According to DFT-r2SCAN, the Zr-Pt-Al compound Zr$_{2}$Pt$_{2}$Al (space group P4/mbm, no. 127) has a ħω_p of 4.26 eV, a r.m.s. Fermi speed of 4.87 ×10⁵ m/s, a resistivity–mean free path product (ρλ) of 14.4 ×10⁻¹⁶ Ω m², a minimum unscreened plasma frequency of 2.96 eV, a max. plasma freq. of 6.08 eV and a resistivity × MFP along the best axis of 7.99 ×10⁻¹⁶ Ω m².
According to DFT-r2SCAN, Be2 P4 Si1 Sn1 (space group I-4, no. 82) has an effective hole mass parallel to the ab plane of 0.33 mₑ and a hole effective mass along the c axis of 0.40 mₑ.
At the DFT-r2SCAN level, lanthanum palladium germanide (LaPd$_{6}$Ge$_{4}$) (space group P-6m2, no. 187) shows a calculated bandgap of 0.0 eV.
At the DFT-r2SCAN level, magnesium manganese molybdenum nitride (MgMnMo$_{2}$N$_{4}$) (space group P2/c, no. 13) (300 K) shows a phonon thermal conductivity in the a direction inside one 100 nm grain of 6.7 W/m-K, a lattice thermal conductivity along the b axis within a single 100 nm grain of 26 W/m-K and a lattice thermal conductivity along the c axis within a single 100 nm grain of 24 W/m-K.
At the DFT-r2SCAN level, YCuPO (space group P4/nmm) shows a spectral extent of optical hyperbolicity of 0.76 eV and a mean imaginary dielectric constant ε₂ due to interband transitions at wavelengths of 800 to 2500 nm of 6.4.
According to r²SCAN+rVV10, β-AuSe has a per-atom electron population of the occupied Au(5d) states of 9.4, a band center ε_5d − E$_{F}$ of occupied Au states of -3.86 eV, a per-atom electron population of the occupied Se(4p) states of 4.4 and a band center ε_4p − E$_{F}$ of occupied Se states of -3.43 eV.
According to DFT-r2SCAN, Ba2AlSn3 (space group Cm) has a density of states at the Fermi level of 0.44 per eV per atom.
At the HSE06+D3(BJ) level, Ce1 Cl2 H1 (space group P6$_{3}$/mmc, no. 194) shows an E$_{form}$ of -2.1 eV per atom.
According to DFT-HSE06, strontium hafnium oxide (Sr$_{2}$Hf$_{7}$O$_{16}$) (space group R-3, no. 148) has a calculated minimum vertical gap between the valence and conduction bands of 6.34 eV and a bandgap calculated with spin–orbit coupling (SOC) of 6.14 eV.
At the DFT-r2SCAN level, B1 F5 Pd1 (space group P4/n, no. 85) shows a G of 21.6 GPa, a Young's modulus E of 54.7 GPa, a Poisson's ratio ν of 0.27, a calculated density of 4.02 g cm⁻³, a K of 36.1 GPa and a universal elastic anisotropy (A$_{U}$) of 7.1.
According to r²SCAN+U, lithium copper oxide (Li$_{5}$CuO$_{3}$) (space group P3m1, no. 156) has a bulk modulus B$_{0}$ of 92 GPa.
According to DFT (LDA), the Nb-Rh-Co compound NbRhCo$_{2}$ (space group P4/mmm, no. 123) has a bulk modulus B$_{0}$ of 286 GPa.
At the DFT-PBEsol level, Zr2PtSiGe (space group I4/m) shows an E$_{form}$ of -1.0 eV per atom.
According to vdW-DF2, bismuth oxide (Bi$_{2}$O$_{3}$) (space group R-3c, no. 167) has an atomic volume of 18 Å³/atom. In experiments on Bi2O3 (P-421c), the volume is 16.91 Å³/atom (diffraction).
At the r²SCAN+U level, magnesium vanadium oxide (MgV$_{2}$O$_{6}$) (space group P-1, no. 2) shows an E$_{form}$ of -2.5 eV per atom. Experimentally, MgV2O6 (C2/m) has a formation enthalpy of -2200 kJ/mol (298 K, Kubaschewski's thermochemical tables).
According to HSE06+D3(BJ), F5 Se2 Si1 (space group C2/m, no. 12) (+0.75% shear, axes [100] and [010]) has a lowest Γ-point phonon frequency excluding acoustic modes (imaginary reported as negative) of 42.62 cm^-1.
At the DFT-r2SCAN level, calcium cadmium phosphide (Ca$_{2}$CdP$_{2}$) (space group Cmc2$_{1}$, no. 36) shows a one-dimensional r.m.s. amplitude of vibration of calcium atoms at 298 K of 0.106 Å, a one-dimensional r.m.s. amplitude of vibration of cadmium atoms at 298 K of 0.099 Å and a one-dimensional r.m.s. amplitude of vibration of phosphorus atoms at 298 K of 0.095 Å.
According to r²SCAN shifted to the HSE06 gap, Ca1 O4 Se1 (space group I4$_{1}$/a, no. 88) has a direct absorption edge (α = 1 μm⁻¹) of 5.86 eV, a calculated absorption onset energy minus bandgap of 0.08 eV, a direct absorption edge (α = 10 μm⁻¹) of 6.60 eV, an α$_{dir}$(589 nm) of 0.00 per μm and an ideal solar conversion efficiency of a 0.5 micron thick PV cell without phonon-assisted absorption of 0.0 %.
At the DFT-r2SCAN level, H2 Na1 Rb1 S2 (space group I4/m, no. 87) shows a size of the Na NMR quadrupolar coupling C$_{Q}$ of 1.50 MHz, a frequency of the uppermost Na NQR line of 0.751 MHz, an EFG V$_{zz}$ (H) of 2.11 ×10²¹ V/m², a η of the EFG at H of 0.01, a size of the H NMR quadrupolar coupling C$_{Q}$ of 0.146 MHz and a frequency of the uppermost H NQR line of 0.110 MHz.
At the DFT-r2SCAN level, platinum palladium germanide (PtPdGe$_{4}$) (space group R-3m, no. 166) shows a cell parameter a of 4.256 Å and a length of lattice vector c of 20.79 Å.
According to DFT-r2SCAN, Ir2Pt (space group P-3m1) has an absorption cross section per unit volume of a small sphere in water from 400 to 700 nm of 8.0 μm²/μm³ and an absorption cross section per unit volume of a small sphere in water from 700 to 1350 nm of 1.5 μm²/μm³.
According to DFT-PBEsol, HfNbMo2 (space group Pm) has an atomic volume of 17 Å³/atom.
At the DFT-r2SCAN level, the (312) facet of nickel boride (Ni$_{2}$B) (space group I4/mcm, no. 140) (ISPIN = 1) shows a work function φ of 5.1 eV.
According to DFT-r2SCAN, the Ni-Rh-Pt compound NiRh$_{6}$Pt$_{5}$ (space group Immm, no. 71) has a magnetic polarization J of 0.35 T and a spin polarization of the density of states at the Fermi level of 0.0 %.
According to DFT-HSE06, LaSeO3H (space group P21/m) (on the lattice of LaSeO3F) has a calculated minimum direct band gap of 4.269 eV.
At the PET-OMATPES (a learned potential that was trained on r²SCAN), at its own relaxed structure and not DFT's level, δ-TiH2 (space group Fm-3m) shows an E$_{form}$ of -0.5 eV per atom. In the lab, it shows a formation enthalpy of -144.4 kJ/mol (powder, experimental value quoted from a compilation).
According to DFT-r2SCAN, As1 B2 V5 (space group I4/mcm, no. 140) has a per-atom electron population of the occupied As(4p) states of 3.7 and a band center ε_4p − E$_{F}$ of occupied As states of -5.09 eV.
At the r²SCAN with HSE06 band edges level, antisite Sc on the In sublattice (Sc$_{In}$) in scandium indium oxide (Sc$_{2}$In$_{4}$O$_{9}$) (space group P-3c1, no. 165) (Wyckoff position 4d (1/3, 2/3, 0.31), most favorable growth conditions for the defect) shows a defect formation energy ΔH$_{D}$,q (q = 0, E$_{F}$ = E$_{V}$) of -0.06 eV.
At the r²SCAN+U shifted to the HSE06 gap level, silver iron neptunium oxide (Ag$_{2}$FeNpO$_{6}$) (space group C2/m, no. 12) shows a long-wavelength refractive index of 2.66, an electronic part of the relative permittivity (ε$_{el}$) of 7.06, a refractive index at a wavelength of 589 nm of 3.15, a static electronic birefringence of 0.051, a Δn at 589 nm of 0.204 and a direct absorption edge (α = 1 μm⁻¹) of 2.13 eV.
At the DFT-r2SCAN level, the Tm-Lu-Al compound TmLu$_{3}$Al$_{8}$ (space group P3m1, no. 156) (remark: 4f moments left out) shows a total magnetic moment per atom of 0.0 μ_B/atom.
At the r²SCAN+U level, Cr1 Li4 Nb1 O12 W2 (space group P1, no. 1) shows an electron effective mass of 1.80 mₑ.
According to DFT-r2SCAN, barium platinum arsenide (BaPt$_{3}$As) (space group Cmcm, no. 63) has a density of states at the Fermi level of 0.49 per eV per atom.